Calculations on Bi14O16(SeO4)5 (C2) with DFT-r2SCAN yield a volume of 14.9 Å³/atom.
With r2SCAN+rVV10, we obtain for Cu3Au3Ta2Te8 (R3m) a volume of 27.8 Å³/atom.
Calculations on CuAu2 (C2/m) with DFT-r2SCAN yield a volume of 15.6 Å³/atom.
With DFT-r2SCAN, we obtain for MgRh2Sn4 (R-3m) a volume of 21.9 Å³/atom.
Calculations on cubic perovskite CsAuCl3 with r2SCAN+rVV10 yield a volume of 26.6 Å³/atom. When CsAuCl3 (Fm-3m) is measured, the volume is 28.61 Å³/atom (diffraction).
Calculations on RbLiCdO2 (C2/m) with DFT-r2SCAN yield a volume of 16.2 Å³/atom.
Calculations on La5YAg6 (Cmmm) with DFT-r2SCAN yield a volume of 27.1 Å³/atom.
Calculations on C40 CrSi2 (P6_222) ((0001) in-plane biaxial strain of -3%) with DFT-HSE06 yield a volume of 10.9 Å³/atom. When unstrained CrSi2 (P6422) is measured, the volume is 12.02 Å³/atom (diffraction).
With DFT-r2SCAN, we obtain for La2Pt4Al3Ge (P-4m2) a volume of 19.5 Å³/atom.
Calculations on Cd2Si2P3Sb (C2) with PET-OMat-S (machine-learned potential) yield a volume of 23.8 Å³/atom.
Calculations on LaCrCl2F4 (I4/mmm) ((001) in-plane biaxial strain of +1%) with DFT-PBEsol yield a volume of 22.8 Å³/atom.
With DFT (LDA), we obtain for Ba2CuGa (R3m) a volume of 34.3 Å³/atom.